Computed values

* Fe2Ir5Ni2 (#12): HSE06 (remark: not the ground state) mean density of states in a window of roughly ±0.2 eV centred on EF 0.532 states/eV per atom, spin polarization near EF -13.99 %, largest atomic spin magnetic moment 3.512 μB
* Tl3BSe3 (#11): HSE06 with spin–orbit coupling S_undoped(600 K) with DOS scattering -82 uV/K, S_undoped(900 K) with DOS scattering -20 uV/K
* rock salt-type NbC (001) with a NiAl (110) overlayer: r²SCAN+rVV10 interfacial work of separation 2.18 J/m2, adhesion work (no more than twice the surface energy of the metal) 2.18 J/m2, wetting angle θ 84.8 deg, interface distance d_int 1.94 angstrom
* Mg3Sn3Zn2O8 (#99): LDA conduction-band effective mass 0.33 m₀
* anatase-type zirconia (#141): PBEsol average volume per atom 14.2 Å³ per atom; vs observed: ZrO2 (P21/c): volume = 11.72 Å³/atom (diffraction)
* ScInS3 (#36), p-type carriers: HSE06 with spin–orbit coupling Seebeck coefficient at 600 K and a carrier concentration of 1e+18 cm⁻³ 562 uV/K, Seebeck coefficient at 600 K and a carrier concentration of 1e+19 cm⁻³ 365 uV/K, Seebeck coefficient at 600 K and a carrier concentration of 1e+20 cm⁻³ 178 uV/K, Seebeck coefficient at 600 K and a carrier concentration of 1e+21 cm⁻³ 65 uV/K
* ScIn3F6 (#69): r²SCAN shifted to the HSE06 gap refractive index in the long-wavelength limit 2.09, high-frequency dielectric constant ε∞ 4.36, index of refraction n for 589 nm light 2.56, double refraction at long wavelengths 0.405, Δn at 589 nm 1.225, E_onset (direct absorption, α = 1/μm) 2.15 eV
* Ta4GaSi (I422): r²SCAN bulk elastic modulus 217 GPa
* RbRhBi3 (#107): r²SCAN+rVV10 avg. imaginary dielectric constant from band-to-band transitions (800–2500 nm) 20.3, average 700–1350 nm optical absorption per particle volume for a small spherical nanoparticle in water 5.87 μm² per μm³, average 400–700 nm optical absorption per particle volume for a small spherical nanoparticle in water 15.7 μm² per μm³
* C12H20OS4 (#2): r²SCAN+rVV10 conduction-band effective mass 3.70 m₀
* Rb3Pr3P4S16 (P-1): r²SCAN+rVV10 shifted to the HSE06 gap (remark: 4f levels left out) E_onset (direct absorption, α = 1/μm) 3.47 eV, calculated offset of the absorption onset above the band gap 0.20 eV, E_onset (direct absorption, α = 10/μm) 4.23 eV, absorption coefficient at 589 nm from direct transitions 0.00 per μm, ideal solar cell efficiency for a 0.5 μm thick absorber with direct absorption only 1.5 %
* β-gallium oxide, migration of the Zr interstitial, +4 charge state: RPA+ on HSE06's orbitals (remark: In r2SCAN a form with the displaced host atom further from the guest, or the host further rearranged, lies up to 0.2 eV below the lowest compact form; r2SCAN's value in the smaller cell, where this and the later corrections are taken, differs from the larger cell's by 0.21 eV; this method missed its lab check) activation energy for migration along [0 1 0] 1.43 eV
* Na2Mg(CO3)2 (R-3): r²SCAN principal EFG component Vzz at the Na site 0.28 ×10²¹ V/m², ηQ(Na) 0.00, magnitude of e²qQ/h at the Na site 0.697 MHz, highest Na NQR frequency 0.348 MHz, principal EFG component Vzz at the Mg site -0.038 ×10²¹ V/m², ηQ(Mg) 0.00
* YNbN2 (#194): PBEsol formation energy from the elements -1.63 eV per atom
* ilmenite-type MnSnO3 (R-3), (10-14) surface, ending in O over 2 O, from the bulk band edges: r²SCAN+U VBM depth below vacuum 6.28 eV
* Tl2SnO3 (#62): r²SCAN ε∞ (r2SCAN) 6.43